Computed values

Experimentally, PuB4 (P4/mbm) has a volume of 10.12 Å³/atom (diffraction). GGA-PBE gives plutonium tetraboride (space group P4/mbm, #127) an average volume per atom of 10.1 A^3/atom.
GGA-PBEsol predicts that a (010)-oriented surface of iron diantimonide (space group Pnnm, #58) (6.4 Å slab) (remark: doubtful) has a work function φ of 4.67 eV.
Experimentally, SiC (F-43m) has a smallest direct gap of 6.0 eV (cubic, 300 K). mBJ predicts that 3C-silicon carbide (space group F-43m, #216) has a computed E_g (direct) of 5.528 eV.
PBEsol+DMFT at 600 K, paramagnetic predicts that Co2Tl2Te2Cl (space group Cmmm, #65) (double counting: following, kelvin: 600) has a PM-state E_gap (DMFT) of 0.0 eV, a mass renormalisation factor within DMFT of 6.2, a DMFT Sommerfeld coefficient per mole of formula units of 131.0 mJ/(mol K²), a maximum persistent local magnetic moment along one axis in the paramagnetic state (DMFT) of 1.7 μ_B and a largest single-axis instantaneous local moment from dynamical mean-field theory of 1.93 μ_B.
r²SCAN+rVV10 gives CrLa2N4 (space group P21/m, #11) an enthalpy of formation of -1.35 eV/atom.
r²SCAN+rVV10 predicts that MnBiS2Br (space group C2/m, #12) has a maximum eigenvalue of the hole effective-mass tensor of 3.28 m_0, an energy separation between the highest and second-highest valence bands at the VBM k-point of 0.21 eV, a minimum CB to CB+1 separation ΔE_min around the CBM of 0.18 eV and a minimum splitting between the top two valence bands near the VBM of 0.14 eV.
r2SCAN meta-GGA gives CuAgLiF4 (space group I-4, #82) a density of 4.57 g/cm^3 and a cohesive energy of 3.64 eV/atom.
r2SCAN meta-GGA predicts that RhLaSi (space group I41md, #109) has a density of 6.86 g/cm^3, a cohesive energy of 5.67 eV/atom and a density of states at the Fermi level of 0.594 per eV per atom.
r2SCAN meta-GGA predicts that iridium disulfide (space group C2/m, #12) has a net spin moment of 0.00 μB/atom.
BEEF-vdW gives GaPtLa (space group Pnma, #62) a net spin moment of 0.00 μB/atom.
r²SCAN+D4 gives S8N4F8 (space group I-4, #82) a density of 2.30 g/cm^3 and a ΔE vs. competing phases of 475 meV per atom.
r2SCAN meta-GGA gives K3RhGe (space group P4/nmm) an average interband ε_2 from 800 to 2500 nm of 9.2, a mean absorption cross section per unit volume of a small sphere in water at wavelengths from 700 to 1350 nm of 23.0 μm² per μm³ and a mean absorption cross section per unit volume of a small sphere in water at wavelengths from 400 to 700 nm of 47.9 μm² per μm³.
r2SCAN meta-GGA predicts that Zr5Li2N7 (space group R3m, #160) has a density of 5.81 g/cm^3 and a density of states at the Fermi level of 0.11 per eV per atom.
AM05 gives W2TaTi (space group P4mm, #99) a lowest zone-center optical phonon frequency (negative if imaginary) of 111.6 1/cm.
r2SCAN meta-GGA predicts that CrFeP2 (space group P21/m) has a density of 5.71 g/cm^3, a ΔE vs. competing phases of 71 meV per atom, a cohesive energy of 4.17 eV/atom and a density of states at the Fermi level of 0.38 per eV per atom.
MACE-MPA-0 (machine-learned potential) gives Ga2BAs2Sb (space group I-4m2, #119) a lowest zone-center optical phonon frequency (negative if imaginary) of 56.89 1/cm.
r2SCAN meta-GGA predicts that As8O11 (space group P1, #1) has an enthalpy of formation of -1.19 eV/atom.
r2SCAN meta-GGA predicts that PtGdLaTe3 (space group Cmcm, #63) has a largest atom-resolved magnetic moment of 7.02 μ_B, a saturation magnetisation μ_0M_s of 0.00 T and an energy by which FM order is favored over the best competing order of 0.0 meV per magnetic atom.
In the lab, Au (Fm-3m) at ambient pressure shows a longitudinal speed of sound of 3.24 km/s (approximate), a transverse speed of sound of 1200 m/s (293 K, hard-drawn) and a Debye temperature of 175 K (resistivity, electrical conductivity). PET-OMAD-S (machine-learned potential) gives gold (space group Fm-3m, #225) (P = 6 GPa) a polycrystalline P-wave velocity of 3.391 km/s, a polycrystalline shear wave velocity of 1.106 km/s and a Debye temperature from elastic constants of 147.7 K.
Boltzmann equation in PET-MAD, on a structure that the potential relaxed and DFT didn't predicts that La4O4TeS (space group P4/mmm, #123) (temperature: 300) has a proportion of lattice thermal conductivity due to interband phonon tunnelling at 300 K (Boltzmann transport, machine-learned interatomic potential) of 3 %, a 4-phonon scattering normalised by total scattering for heat-transporting modes at 300 K (phonon Boltzmann equation, MLFF) of 11 % and a thermal-conductivity-weighted median phonon mean free path at 300 K from the BTE with a machine-learning interatomic potential of 11.3 nm.
r2SCAN meta-GGA gives Ir3Fe (space group P63/mmc, #194) a computed E_gap of 0.00 eV.
r2SCAN meta-GGA predicts that AuCuGd (space group Pnma, #62) has a largest atom-resolved magnetic moment of 7.15 μ_B, a saturation magnetisation μ_0M_s of 1.46 T, an absolute spin polarisation at the Fermi level of 7 % and an energy by which FM order is favored over the best competing order of 5.5 meV per magnetic atom.
r²SCAN+rVV10 predicts that lead(II) oxide (space group C2/c, #15) has an orientation-averaged dn/dp of 58.10 10⁻³ per GPa, a maximum stress-optic coefficient of 64.5 per TPa, a highest AO figure of merit for longitudinal acoustic waves of 270.84 10⁻¹⁵ s³/kg and a largest Brillouin scattering figure of merit n⁷p²/ρv of 1570.5 10⁻⁹ m² s/kg.
MACE-MPA-0 (machine-learned potential) gives cubic boron arsenide (space group F-43m, #216) (+3% [111] uniaxial strain) a strain energy per atom of 9.983 meV per atom and a uniaxial stress σ (positive in tension) of 7.835 GPa.